First-principles data

K4AgBr5 in I4 by hybrid DFT (HSE06) => computed least direct gap 4.32 eV, computed band gap with spin-orbit coupling 4.17 eV
K2U3SnS8 in R3m by hybrid DFT (HSE06) => computed least direct gap 2.20 eV
Na2CaCoCl6 in R3 by hybrid DFT (HSE06) => computed least direct gap 4.68 eV
NaLaIn2Cl6 in R3 by hybrid DFT (HSE06) => computed least direct gap 4.40 eV, computed band gap with spin-orbit coupling 4.32 eV
Ca2(BO3)Cl in P21/c by hybrid DFT (HSE06) => computed least direct gap 6.47 eV, computed band gap with spin-orbit coupling 6.33 eV
Fr3Al2H9 in P63/mmc by hybrid DFT (HSE06) => computed least direct gap 4.12 eV, computed band gap with spin-orbit coupling 4.05 eV, computed least direct gap with spin-orbit coupling 4.07 eV
LiCl·H2O in Cmcm by hybrid DFT (HSE06) => computed least direct gap 6.95 eV, computed band gap with spin-orbit coupling 6.92 eV
wurtz-stannite AgCd2GaS4 by GW (G0W0@r²SCAN) => computed least direct gap 2.41 eV, quasiparticle weight at valence top 0.76, quasiparticle weight at conduction bottom 0.80, computed band gap with spin-orbit coupling 2.40 eV, computed least direct gap with spin-orbit coupling 2.40 eV; vs experiment: band gap = 2.28 eV (single crystal, 297 K, optical absorption edge)